Simulation summary

With r2SCAN+rVV10, we obtain for trigonal KTlReBr6 (No. 163) a nearest-neighbour Re–Br distance of 2.52 Å, a nearest-neighbour K–Br distance of 3.25 Å and a nearest-neighbour Tl–Br distance of 3.27 Å. Calculations on monoclinic Y2ZnRhO6 (No. 14) with DFT-r2SCAN yield an average phonon frequency of 326 1/cm, a Debye temperature from the mean lattice vibrational frequency of 625 K, a width of the largest phonon bandgap of 11 1/cm, an energy of zero-point lattice vibrations of 60.6 meV atom⁻¹ and a constant-volume specific heat capacity at 298 K of 0.450 J/g·K. With DFT-HSE06, we obtain for triclinic copper metavanadate (No. 2) a maximum absolute local magnetic moment on Cu (atomic-sphere integration) of 0.75 μ_B. In experiments on it, the ordered moment is 0.72 μB (triclinic, for Cu, 0 K, powder neutron diffraction with NMR extrapolation). Calculations on tetragonal Rb2KAsO4 (No. 121) with DFT-r2SCAN yield an in-plane electron effective mass m*_ab of 0.47 m₀ and an electron m* (∥ c) of 0.44 m₀. With DFT-HSE06, we obtain for monoclinic Sr3Nd2UAs6 (No. 12) (remark: 4f levels left out) a computed smallest valence-to-conduction band separation at the same k-point of 1.20 eV, a computed E_g^SOC of 1.03 eV and a computed lowest direct energy gap with spin–orbit effects of 1.09 eV. Calculations on monoclinic Tl2ZrBr4Cl2 (No. 12) with r2SCAN+rVV10 yield a hull distance of 0.0 meV atom⁻¹, a cohesive energy of 3.65 eV per atom, a density of 5.47 g/cc and a ΔE_f with SOC of -1.472 eV per atom. Calculations on AgTeO3 (P21/m) with DFT (LDA) yield a computed band gap E_g of 1.3 eV. Calculations on rhombohedral La3SnO6 (No. 148) with DFT-r2SCAN yield a m*_DOS (electrons) of 8.0 m₀, an effective density of states at the conduction band edge at 300 K of 5.7e+20 cm⁻³, a splitting between the lowest and second-lowest conduction bands of 0.24 eV, a hole effective mass of 11 m₀, a hole density-of-states effective mass of 11 m₀ and a valence-band effective DOS at 300 K of 8.6e+20 cm⁻³. With DFT-r2SCAN, we obtain for monoclinic Sr3RhAg (No. 14) a plasma frequency of 1.77 eV, a √⟨v_F²⟩ of 2.83 ×10⁵ m/s, an interconnect figure of merit ρλ of 47.0 ×10⁻¹⁶ Ω m², a minimum plasma frequency of 1.70 eV, an ω_p,max of 1.83 eV and a figure of merit ρλ along the optimal transport axis of 44.2 ×10⁻¹⁶ Ω m². Calculations on monoclinic Sr2Cu(SeO3)2Cl2 (No. 14) with DFT-r2SCAN yield a hull distance of 4 meV atom⁻¹, a cohesive energy of 4.25 eV per atom and a density of 4.42 g/cc. With DFT-r2SCAN, we obtain for orthorhombic calcium sulphate (No. 31) (remark: without LO-TO splitting) an ω_max(Γ) of 1153 1/cm. As measured, CaSO4 (Cmcm) has a highest zone-centre phonon of 1160 cm⁻¹ (Raman). With PET-OMat-S (machine-learned potential), we obtain for Y3LiNiCuAl3 (P-6) (remark: without LO-TO splitting) an ω_max(Γ) of 387 1/cm. With DFT-r2SCAN, we obtain for tetragonal CrNiRh2 (No. 139) a nearest-neighbour Cr–Rh distance of 2.61 Å and a nearest-neighbour Ni–Rh distance of 2.61 Å. Calculations on tetragonal PbMg2O4 (No. 91) (temperature: 300, mass of: Pb, mass: 72.6) with Boltzmann equation in PET-MAD, on a structure that the potential relaxed and DFT didn't, with Pb's mass set to 72.6 yield an average κ_L at 300 K (MLIP, BTE, one element's mass modified) of 13.76 W/mK, a lattice thermal conductivity along the most conductive direction at 300 K from the Boltzmann transport equation (machine-learned potential, atomic mass of one element changed) of 14.38 W/mK, a Boltzmann-transport lattice thermal conductivity κ_l along the poorest-conducting direction at 300 K from a machine-learned force field after mass substitution on one element of 13.45 W/mK, a ratio of κ_ph along the most conductive direction to that along the least conductive at 300 K with one element assigned a different mass (Boltzmann transport, ML force field) of 1.07, an average isotopically pure lattice thermal conductivity at 300 K (BTE, machine-learning potential, atomic mass of one element changed) of 13.85 W/mK and an average fractional linewidth Γ/ω at T = 300 K from the ML-potential phonon BTE with a fictitious mass for one atomic species of 1.02 %. Calculations on a tellurium-on-zinc antisite defect (Te_Zn) in monoclinic Zn2TeSe (No. 8) (2a position with (x, y, z) = (0.24, 0, 0.75)) with DD-RSH-CAM yield a (-1/-2) level relative to the valence band maximum of 1.95 eV and a (-1/-2) level's depth below the conduction band minimum of 0.65 eV. With DFT-r2SCAN, we obtain for orthorhombic ZrTiTe (No. 62) a Zr 4d contribution to N(E_F) in states per eV per Zr atom of 0.57, a Ti 3d contribution to N(E_F) in states per eV per Ti atom of 0.55, a Te 5s contribution to N(E_F) in states per eV per Te atom of 0.007 and a Te 5p contribution to N(E_F) in states per eV per Te atom of 0.041. With DFT-r2SCAN, we obtain for orthorhombic BaAgIn2Sn (No. 44) a density of states at the Fermi energy of 0.28 per eV per atom. With DFT-r2SCAN, we obtain for AgBiS2 (P-4m2) a density of 5.651 g/cc, a mean distance to the closest neighbouring atom of 2.600 Å, a lattice parameter a of 4.446 Å, a length of lattice vector c of 5.664 Å and a ⟨d⟩ from the Bi site to its 4 NNs of 2.714 Å. Measurements on AgBiS2 (matildite, P-3m1) find a density of 6.9 g/cm³ (measured density). Calculations on Li6HfZr2N6 (P-31m) with DFT-r2SCAN yield a nearest-neighbour Li–N distance of 2.07 Å, a nearest-neighbour Hf–N distance of 2.23 Å and a nearest-neighbour Zr–N distance of 2.24 Å. Calculations on triclinic MgMnV5O12 (No. 1) with r2SCAN+U yield an elastic modulus c11 of 144 GPa, an elastic modulus c12 of 72.7 GPa, an elastic modulus c13 of 58.2 GPa, an elastic modulus c22 of 183 GPa, an elastic modulus c23 of 69.5 GPa and an elastic modulus c33 of 142 GPa. Calculations on tetragonal SrPt2Ge2 (No. 139) with DFT-r2SCAN yield a net magnetic moment μ of 0.0 μB per atom. With r2SCAN+U, we obtain for columbite-type nickel metavanadate (at T = 300 K) a frequency at which the normalised accumulated lattice thermal conductivity for 100 nm crystallites reaches 50% of 98 1/cm and a frequency at which the normalised accumulated lattice thermal conductivity for 100 nm crystallites reaches 90% of 259 1/cm. With PBE0, we obtain for the vacancy–nitrogen complex (v_O–N_O) in C-type scandia an E_bind ((N_O-v_O)^•••• formed from N_O^•• + v_O^••, energy cost of separating the pair) of -0.53 eV, an E_bind ((N_O-v_O)^•• formed from N_O^× + v_O^••, energy cost of separating the pair) of 0.29 eV, an E_bind ((N_O-v_O)^• formed from N_O′ + v_O^••, energy cost of separating the pair) of 0.85 eV, an E_bind ((N_O-v_O)^× formed from N_O′ + v_O^•, energy cost of separating the pair) of 0.41 eV and an E_bind ((N_O-v_O)′ formed from N_O′ + v_O^×, energy cost of separating the pair) of 0.07 eV. Calculations on orthorhombic Ag5Al (No. 59) with DFT-r2SCAN yield an Ag 4d contribution to N(E_F) in states per eV per Ag atom of 0.054 and an Al 3p contribution to N(E_F) in states per eV per Al atom of 0.61. With PBEsol+DMFT, we obtain for tetragonal Rh3NiAl2 (No. 123) a computed band gap E_g of 0.0 eV. With r2SCAN+rVV10, we obtain for monoclinic Sr2ZrTiO6 (No. 14) (in the Sr2ZrSnO6 lattice) a computed lowest direct band-gap energy E_dir of 2.915 eV. With DFT-r2SCAN, we obtain for orthorhombic LaRuGa2 (No. 62) a C_abs/V of a small sphere in water (400–700 nm) of 11 μm²/μm³ and a C_abs/V of a small sphere in water (700–1350 nm) of 3.8 μm²/μm³. Calculations on K4ZrTe4 (P42/nmc) (at 300 K) with r2SCAN+rVV10 yield an upper cut-off frequency enclosing 50% of the integrated spectral thermal conductivity κ(ω) of 17 1/cm and an upper cut-off frequency enclosing 90% of the integrated spectral thermal conductivity κ(ω) of 47 1/cm. Calculations on tetragonal ThIrBC (No. 129) with DFT-r2SCAN yield a mean net atomic charge of Th from Bader analysis of 2.14 e, a mean net atomic charge of Ir from Bader analysis of -0.71 e, a mean net atomic charge of B from Bader analysis of 0.73 e and a mean net atomic charge of C from Bader analysis of -2.16 e. With BLYP, we obtain for a film with its surfaces parallel to the (100) planes of TaNb2W2Mo (~10 Å thick, indexed on the ordered crystal's axes) a density of states N(E) averaged over approximately E_F ± 0.2 eV of 1.250 states/eV per atom. With r2SCAN shifted to the HSE06 gap, we obtain for trigonal CeGdO2S (No. 156) an ordinary refractive index at 589 nm of 2.25 and a n_c(589 nm) of 2.21. Calculations on tetragonal TlInTe2 (I4/mcm) with r2SCAN+rVV10 yield a B/G of 1.71, a longitudinal acoustic velocity of 2.57 km s⁻¹, a shear-wave speed c_s of 1.47 km s⁻¹, a Debye sound velocity v_D of 1.64 km s⁻¹, a θ_Debye of 152 K and a minimum phonon thermal conductivity of 0.30 W/mK. As measured, it has a Debye temperature of 148 K (TlSe type).